DFT results

Crystal  Space group  Case  Theory  Remark  Result  observed
TiSn2V2S6  C2/m, monoclinic  -  DFT-r2SCAN  -  electrons per atom (filled shells, Ti 3d) 2.6; band centre from the Fermi level (filled shells, Ti 3d) -3.50 eV; electrons per atom (filled shells, Sn 5s) 1.7; band centre from the Fermi level (filled shells, Sn 5s) -6.41 eV; electrons per atom (filled shells, Sn 5p) 1.9; electrons per atom (filled shells, V 3d) 3.7  -
BaAuIn3  I4mm, tetragonal  V_In⁰ center (4-fold site), supercell size: 25 atoms, reference: pure elements  DFT-HSE06  doubtful: it includes the strain energy of another functional's geometry  formation energy 1.23 eV  -
C10H16MnO9S  P2_1, monoclinic  -  r²SCAN+rVV10 shifted to the HSE06 gap  -  onset of direct absorption at 1 per μm 5.03 eV; theoretical onset above band gap 0.62 eV; onset of direct absorption at 10 per μm 5.15 eV; direct absorption at 589 nm 0.00 per μm; efficiency of an ideal solar cell 0.5 μm thick by direct absorption 0.0 %  -
triclinic Ag2Mo2O7  -  p-type transport  r²SCAN + spin-orbit coupling  -  Seebeck coefficient at 600 K (doping 1e+18 per cm³) 758 μV/K; Seebeck coefficient at 600 K (doping 1e+19 per cm³) 559 μV/K; Seebeck coefficient at 600 K (doping 1e+20 per cm³) 362 μV/K; Seebeck coefficient at 600 K (doping 1e+21 per cm³) 175 μV/K  -
Zn3TeSe2  Cc, monoclinic  Te_Zn center, at (0.03, 0.41, 0.02), Wyckoff 4a  DD-RSH-CAM  -  transition level above valence band (+2/+1) 0.53 eV; transition level below conduction band (+2/+1) 2.28 eV; transition level above valence band (+1/0) 1.20 eV; transition level below conduction band (+1/0) 1.61 eV; transition level above valence band (0/-1) 1.87 eV; transition level below conduction band (0/-1) 0.94 eV  -
Ca6Rh2Au  Immm  -  DFT-r2SCAN  -  states at the Fermi level 0.49 per eV per atom  -
Fe2AlO2(BO3)  Pbam, orthorhombic  -  r²SCAN+U  -  other spins edge below the valence band top 0.44 eV; other spins edge above the conduction band bottom 0.21 eV  -
C2H8ClN5O  P-1, triclinic  -4.5% uniaxial deformation along [001]  r²SCAN+D4  -  volume 9.5 Å³ per atom  unstrained C2H8ClN5O (P-1): volume = 9.67 Å³/atom (120 K, diffraction)
CsPt(HF2)F4  C2, monoclinic  -  DFT-r2SCAN  -  distance to the next valence band 0.02 eV  -
(1 0 0)-oriented cubic perovskite RbPaO3 surface  -  -  r²SCAN+rVV10  -  surface energy 1.06 J/m²  -
Hf3ZrSb2P2  P3m1, trigonal  -  DFT-r2SCAN  -  states at the Fermi level 0.22 per eV per atom  -
Pd2PtI6  C2/m, monoclinic  -  r²SCAN+rVV10  -  exfoliation energy 17.4 meV/Å²; exfoliation energy 125 meV/atom; layer ionisation energy 5.60 eV  -
β-Au2Al  -  -  DFT-r2SCAN  -  mean Bader charge (Au) -0.99 e; mean Bader charge (Al) 1.97 e  -
NiPdPtAl  Pmmm, orthorhombic  -  DFT-r2SCAN  -  reflectance (450 nm) 60 %; reflectance (550 nm) 65 %; reflectance (633 nm) 65 %; reflectance (650 nm) 65 %  -
BaEu2ZnO5  Pnma, orthorhombic  -  PBE+D3  -  theoretical band gap 0.00 eV  -
CuSn(NH3)2(OH)6  P-1, triclinic  -  DFT-HSE06  -  electronic permittivity 2.80; refractive index 1.67; birefringence 0.070; reflectance below the gap 0.064; electronic polarisability 14.9 Å³ per formula unit  -
MgNiCu4Zn2  P4/mmm, tetragonal  -  DFT-r2SCAN  -  permittivity at 633 nm (ε1) -13; permittivity at 633 nm (ε2) 16  -
Al3P2As  I-4m2, tetragonal  P = 2 GPa  DFT-PBEsol  -  lowest optical phonon at the zone centre (negative if imaginary) 97.33 cm⁻¹; mean lattice thermal conductivity at 300 K 41.68 W/(m K); lattice thermal conductivity across the c axis at 300 K 46.65 W/(m K); mean lattice thermal conductivity at 300 K with a single isotope of each element 41.68 W/(m K)  -
RbTlMgCl4  P2_1/m, monoclinic  -  r²SCAN+rVV10  -  electron density of states mass 1.6 m_e; effective density of conduction states at 300 K 4.9e+19 per cm³; distance to the next conduction band 0.23 eV; hole mass 2.3 m_e; hole density of states mass 5.2 m_e; effective density of valence states at 300 K 2.9e+20 per cm³  -
Ag3InTiS4  P-43m, cubic  -  r²SCAN + spin-orbit coupling  -  valence split off energy 0.075 eV; valence spin splitting 0.00 meV; conduction spin splitting 14 meV; conduction spin splitting coefficient α 0.16 eV Å  -
ZrAu3Al2  P6_3/mmc, hexagonal  -  DFT-r2SCAN  -  width of hyperbolic range 0.00 eV; mean interband ε2 from 800 to 2500 nm 43  -
VCo5  Cmmm, orthorhombic  -  DFT-r2SCAN  -  electrons per atom (filled shells, V 3d) 4.0; band centre from the Fermi level (filled shells, V 3d) -2.77 eV; electrons per atom (filled shells, Co 3d) 7.8; band centre from the Fermi level (filled shells, Co 3d) -2.84 eV  -
LaFClI  R3m, rhombohedral  biaxially strained by -1.5% in the (0001) plane  r²SCAN+D3(BJ)  -  lowest optical phonon at the zone centre (negative if imaginary) 81.09 cm⁻¹  -
CoCr2SeS3  Imm2, orthorhombic  -  DFT-r2SCAN  -  magnetisation 0.28 T  -